Calculated properties

With r2SCAN+rVV10, we obtain for plumbous iodide (PbI2) (C2/m, no. 12) a total magnetic moment per atom of 0.00 Bohr magnetons per atom.

With PBE+D3(BJ), we obtain for ReSSe (P3m1, no. 156) a C33 of 70.16 GPa and a C44 of 22.15 GPa.

Calculations on Bi2FeAlO6 (R3, no. 146) with LDA (remark: doubtful) yield a directionally averaged hole effective mass (harmonic mean) of 5.283 mₑ.

With r²SCAN, we obtain for Co2ZnSi (Fm-3m, no. 225) a formation enthalpy of -0.24 eV atom⁻¹.

When unstrained Mg2SiO4 (Fd-3m) is measured, the volume is 9.36 Å³/atom (diffraction). Calculations on dimagnesium silicate (Mg2SiO4) (Fd-3m, no. 227) (+0.8% biaxial strain in the (001) plane) with PET-MAD-S 1.6 (machine-learned potential) yield a cell volume per atom of 9.5 Å3/atom.

In experiments on Ta (Im-3m), the plasma energy is 7.2 eV (295 K, Drude fit). With GGA-PBE, we obtain for Ta (Im-3m) a N(E) within ~0.2 eV of EF of 1.352 states/eV per atom, an average vF of 5.868 10⁵ m/s, a ħω_p (directional average) of 8.725 eV and a bulk resistivity × MFP, directional mean of 4.279 10⁻¹⁶ Ω m².

With EAM (force field), we obtain for Ag2CuAl (I-4m2, no. 119) a lowest ω_opt(Γ) (< 0 if imaginary) of 127.7 cm-1.

With r²SCAN, we obtain for Pt3Ga7 (Im-3m, no. 229) a cell volume per atom of 17.0 Å3/atom.